{"formula": "orthorhombic Mn5SiO12", "sg": "Cmmm", "xc": "DFT-r2SCAN", "maximum local magnetic moment [μ_B]": 2.39, "saturation magnetic polarisation Js [T]": 0.00, "energy advantage of parallel spin alignment over the best alternative arrangement [meV per magnetic atom]": -49}
{"formula": "Ta2NiRu5B2", "sg": "P4/mbm", "xc": "DFT-r2SCAN", "Ta 5d PDOS per atom integrated over occupied states": 3.7, "band center ε_5d − EF of occupied Ta states [eV]": -3.26, "Ni 3d PDOS per atom integrated over occupied states": 8.6, "band center ε_3d − EF of occupied Ni states [eV]": -2.25, "Ru 4d PDOS per atom integrated over occupied states": 7.2, "band center ε_4d − EF of occupied Ru states [eV]": -3.25}
{"formula": "YMgCu", "sg": "C2/m", "xc": "DFT-r2SCAN", "mean Bader charge on yttrium atoms [e]": 1.45, "mean Bader charge on copper atoms [e]": -2.27}
{"formula": "NiPtBr6", "sg": "R-3", "xc": "DFT-HSE06", "remark": "not the ground state", "minimum optical phonon frequency ω_min at the Γ point (imaginary modes negative) [cm⁻¹]": 64.07}
{"formula": "hexagonal Hf5Ge3N", "sg": "P63/mcm", "xc": "DFT-r2SCAN", "ωp [eV]": 2.71, "Fermi velocity vF (rms) [×10⁵ m/s]": 3.89, "ρ0 × λ [×10⁻¹⁶ Ω m²]": 27.3, "ħω_p,min [eV]": 2.31, "maximum Drude plasma frequency [eV]": 3.39, "resistivity × MFP along the best axis [×10⁻¹⁶ Ω m²]": 19.3}
{"formula": "rhombohedral BiNi2ScO6", "sg": "R3", "xc": "r2SCAN+U", "hole effective density of states (Nv) at 300 K [cm^-3]": 1.1e+21, "VB1–VB2 splitting in the spin channel of the VBM [eV]": 0.00, "absolute VBM↑–VBM↓ separation [eV]": 0.03}
{"formula": "ScAlSe3", "sg": "Pnma", "xc": "r2SCAN+rVV10 shifted to the HSE06 gap", "n (E ∥ a, λ = 589 nm)": 2.62, "n (E ∥ b, λ = 589 nm)": 2.75, "refractive index n in the crystallographic c direction at λ = 589 nm": 2.59}
{"formula": "Ba4Ir2O9", "sg": "P-3m1", "xc": "DFT-r2SCAN", "Ba 5d partial density of states at the Fermi level per eV per Ba atom": 0.032, "Ir 5d partial density of states at the Fermi level per eV per Ir atom": 0.65, "O 2p partial density of states at the Fermi level per eV per O atom": 0.12}
{"formula": "tetragonal Cs2PbCl2At2", "sg": "I4/mmm", "xc": "DFT-HSE06", "calculated direct gap Eg,dir [eV]": 3.059, "mh* (harmonic average over directions) [mₑ]": 0.771}
{"formula": "Sc3CuZn2", "sg": "P4/mmm", "xc": "DFT-r2SCAN", "ωp [eV]": 4.51, "Fermi velocity vF (rms) [×10⁵ m/s]": 4.55, "ρ0 × λ [×10⁻¹⁶ Ω m²]": 11.4, "ħω_p,min [eV]": 4.15, "maximum Drude plasma frequency [eV]": 4.67, "resistivity × MFP along the best axis [×10⁻¹⁶ Ω m²]": 10.7}
{"formula": "triclinic ScZn2SbS5O", "sg": "P1", "xc": "DFT-r2SCAN", "remark": "doubtful", "relative permittivity εr (electronic contribution, averaged over directions)": 8.790, "zero-frequency electronic refractive index (directional average)": 2.965}
{"formula": "tetragonal Cs2ZnF4", "sg": "I4/mmm", "xc": "DFT-r2SCAN", "mean atomic volume [Å^3/atom]": 18.9}
{"formula": "Sr2YFe2GaO7", "sg": "Cc", "xc": "r2SCAN+U", "hole effective mass along b [mₑ]": 4.2, "mh* (∥ c) [mₑ]": 4.4}
{"formula": "orthorhombic CoNiCu3", "sg": "Imm2", "case": "+1.8% shear strain between [001] and [010]", "xc": "DFT-r2SCAN", "mean NN distance [Å]": 2.458, "minimum first-shell distance around Cu [Å]": 2.466, "distance from Cu to its farthest first-shell neighbor [Å]": 2.559}
{"formula": "La2Mg4CoPd", "sg": "Amm2", "xc": "DFT-r2SCAN", "stiffness coefficient c11 [GPa]": 74.6, "stiffness coefficient c12 [GPa]": 46.2, "stiffness coefficient c13 [GPa]": 26.0, "stiffness coefficient c22 [GPa]": 65.4, "stiffness coefficient c23 [GPa]": 39.1, "stiffness coefficient c33 [GPa]": 88.8}
{"formula": "wurtzite AlN", "sg": "P63mc", "case": "Ca on Al's site", "xc": "DFT-HSE06", "E(+/0) - E_VBM [eV]": 0.46, "donor ionization energy (+/0) [eV]": 5.14, "acceptor ionization energy (0/-) [eV]": 1.03, "E_CBM - E(0/-) [eV]": 4.57}
{"formula": "monoclinic Cu2HgSiTe2Se2", "sg": "C2", "case": "(100) surface, terminated by a half-occupied layer of Cu over Te", "xc": "r2SCAN+rVV10", "outward relaxation of surface Cu atoms relative to the slab center [Å]": -1.23}
{"formula": "rhombohedral ScWN3", "sg": "R3c", "xc": "DFT-r2SCAN", "ρ [g/cc]": 7.78, "cohesive energy of the solid [eV per atom]": 6.38}
{"formula": "HfTa5Ru6", "sg": "Cmmm", "xc": "DFT-r2SCAN", "abs. cross section per particle volume (small sphere in water, 400–700 nm) [μm²/μm³]": 8.5, "abs. cross section per particle volume (small sphere in water, 700–1350 nm) [μm²/μm³]": 5.6}
{"formula": "tetragonal MgZnSe2", "sg": "I-42d", "case": "Zn vacancy, in the growth that favours it most", "xc": "r2SCAN+rVV10 with HSE06 band edges", "remark": "further charges may be stable", "formation energy (charge +4, Fermi level at VBM) [eV]": 2.57, "formation energy (charge +3, Fermi level at VBM) [eV]": 1.85, "formation energy (charge +2, Fermi level at VBM) [eV]": 1.59, "formation energy (charge 0, Fermi level at VBM) [eV]": 2.60, "formation energy (charge -1, Fermi level at VBM) [eV]": 3.07, "formation energy (charge -2, Fermi level at VBM) [eV]": 4.66}
{"formula": "cubic Ba2TbReO6", "sg": "Fm-3m", "xc": "DFT-r2SCAN", "total magnetic moment without the 4f contribution [μB per formula unit]": 0.00}
{"formula": "tetragonal Ti3Co5Al2", "sg": "P4/mmm", "case": "(110) surface, 4.1 Å film", "xc": "PBEsol+DMFT", "calculated VBM–CBM gap [eV]": 0.00}
{"formula": "rhombohedral Ge4P3", "sg": "R-3m", "xc": "r2SCAN+rVV10", "imaginary dielectric function ε2 (interband only) at 0.5 eV": 52, "imaginary dielectric function ε2 (interband only) at 0.75 eV": 40, "imaginary dielectric function ε2 (interband only) at 1 eV": 37, "imaginary dielectric function ε2 (interband only) at 1.25 eV": 53, "imaginary dielectric function ε2 (interband only) at 1.5 eV": 55, "imaginary dielectric function ε2 (interband only) at 2 eV": 58}
{"formula": "orthorhombic Y2CdPb3", "sg": "Cmmm", "case": "(151) surface", "xc": "DFT-r2SCAN", "surface formation energy [J/m^2]": 0.70}
{"formula": "Ag3AuSe2", "sg": "R32", "case": "-1% uniaxial strain along [11-20]", "xc": "DFT-PBEsol", "mean atomic volume [Å^3/atom]": 21.3, "experiment": "unstrained Ag3AuSe2 (I4132): volume = 20.52 Å³/atom (diffraction)"}
{"formula": "orthorhombic Ti5In6", "sg": "Immm", "xc": "DFT-r2SCAN", "shear modulus μ [GPa]": 41.3, "E-modulus [GPa]": 106, "lateral contraction ratio ν": 0.29, "ρ [g/cc]": 6.98, "bulk modulus −V(∂P/∂V) [GPa]": 84.4}
{"formula": "triclinic RbFeHfTe3", "sg": "P-1", "case": "iron-57 Mössbauer spectra", "xc": "r2SCAN+rVV10", "mean isomer shift δ (vs. α-Fe) [mm/s]": 0.59}
{"formula": "orthorhombic Pt3InO6", "sg": "Cmmm", "xc": "DFT-r2SCAN", "imaginary dielectric function ε2 (interband only) at 3 eV": 7.3, "imaginary dielectric function ε2 (interband only) at 5 eV": 7.6}
{"formula": "SrIn2SnO6", "sg": "R-3", "case": "at 600 K", "xc": "DFT-r2SCAN", "median speed of the phonons responsible for heat conduction along the easiest heat-flow direction [km s⁻¹]": 2.7, "median τ of heat-carrying phonons along the κ_max direction [ps]": 6.7}
{"formula": "P63/mmc TiSe(10-10) on P63/mmc MoSe2(0001)", "xc": "r2SCAN+rVV10", "remark": "this method failed a lab check: work of separation", "ideal work of separation [J/m^2]": 0.28}
{"formula": "C12H16B2CaO6", "sg": "P-1", "xc": "r2SCAN+rVV10", "bulk modulus K [GPa]": 17}
{"formula": "La2Zn2Al", "sg": "Cmmm", "xc": "DFT-r2SCAN", "Al 3p PDOS per atom integrated over occupied states": 2.3, "band center ε_3p − EF of occupied Al states [eV]": -1.45}